Simulation summary

With DFT-r2SCAN, we obtain for Sb2 Sc1 Ti3 [#107] a formation energy per atom of -0.67 eV atom⁻¹.
With DFT-r2SCAN, we obtain for CsNa2HgF6 [C2/m] a shortest Hg–F distance of 2.09 Å, a shortest Na–F distance of 2.23 Å and a shortest Cs–F distance of 2.97 Å.
Calculations on Ca1 Pd2 Sb2 [#129] with DFT-r2SCAN yield a shortest Pd–Sb distance of 2.59 Å and a shortest Ca–Pd distance of 3.41 Å.
Calculations on Cu8 Y1 Zn3 [#156] with DFT-r2SCAN yield a mean net atomic charge of Y from Bader analysis of 1.65 e, a mean net atomic charge of Cu from Bader analysis of -0.28 e and a mean net atomic charge of Zn from Bader analysis of 0.20 e.
Calculations on amorphous 80.8SnO₂·15.5ZnO·3.6Ga₂O₃ with r2SCAN+rVV10 (remark: a learned potential made the glass; this method failed its lab check; its conductivities tend to be low) yield a thermal conductivity at 100 K from Allen-Feldman theory of 0.431 W m⁻¹ K⁻¹, a thermal conductivity at 150 K from Allen-Feldman theory of 0.575 W m⁻¹ K⁻¹, a thermal conductivity at 200 K from Allen-Feldman theory of 0.676 W m⁻¹ K⁻¹, a thermal conductivity at 250 K from Allen-Feldman theory of 0.747 W m⁻¹ K⁻¹, a thermal conductivity at 400 K from Allen-Feldman theory of 0.859 W m⁻¹ K⁻¹ and a thermal conductivity at 500 K from Allen-Feldman theory of 0.893 W m⁻¹ K⁻¹.
Calculations on SiH3BrClF [Pnma] with HSE06+D3(BJ) yield a computed band gap of 3.81 eV.
Calculations on Cu1 Pt2 Si4 [#166] with DFT-r2SCAN yield a C_abs/V of a small sphere in water (400–700 nm) of 18 μm²/μm³ and a C_abs/V of a small sphere in water (700–1350 nm) of 6.4 μm²/μm³.
As measured, Cd1 P4 (P21/c) has a volume of 20.67 Å³/atom (diffraction). With DFT-r2SCAN, we obtain for Cd1 P4 [#14] a mean atomic volume of 20.7 Å3/atom.
With r2SCAN+rVV10, we obtain for C₁₁H₁₂ClNO₄ [#2] a modulus of rigidity of 6.2 GPa, a Young's modulus E of 16.7 GPa, a Poisson ratio of 0.34, a calculated density of 1.59 g/cc, a B of 15.6 GPa and a universal anisotropy index A^U of 5.7.
Calculations on BiVO4 [C2/m] with DFT-HSE06 yield a computed lowest direct band-gap energy E_dir of 3.977 eV.
With DFT-r2SCAN, we obtain for Ag3 Al1 Pd4 [#139] a C_abs/V of a small sphere in water (400–700 nm) of 21 μm²/μm³ and a C_abs/V of a small sphere in water (700–1350 nm) of 5.2 μm²/μm³.
With HSE06 + spin-orbit coupling, we obtain for free holes in phenakite-type Li₂MoO₄ (remark: The holes are so heavy that they may hop rather than move in bands, which the calculation assumes) a thermopower at 300 K for a doping level of 1e+18 cm⁻³ of 753 μV/K, a thermopower at 300 K for a doping level of 1e+19 cm⁻³ of 555 μV/K, a thermopower at 300 K for a doping level of 1e+20 cm⁻³ of 356 μV/K and a thermopower at 300 K for a doping level of 1e+21 cm⁻³ of 155 μV/K.
With DFT-HSE06, we obtain for C1 Cs1 Er6 I12 [#148] a calculated density of 5.93 g/cc and an energy relative to competing phases of 13 meV atom⁻¹.
Calculations on B1 In3 N4 [#215] with HISS yield a B0 of 199 GPa.
Calculations on C on P's site next to Sn on In's site in zinc-blende InP [F-43m] with DFT-r2SCAN yield an E(d = 4.9 Å) − E(nearest pair) for q = 0 (lowest found) of 0.20 eV.
Calculations on Ga1 In1 S2 Te1 [#36] with HSE06+D3(BJ) yield a computed band gap of 1.90 eV.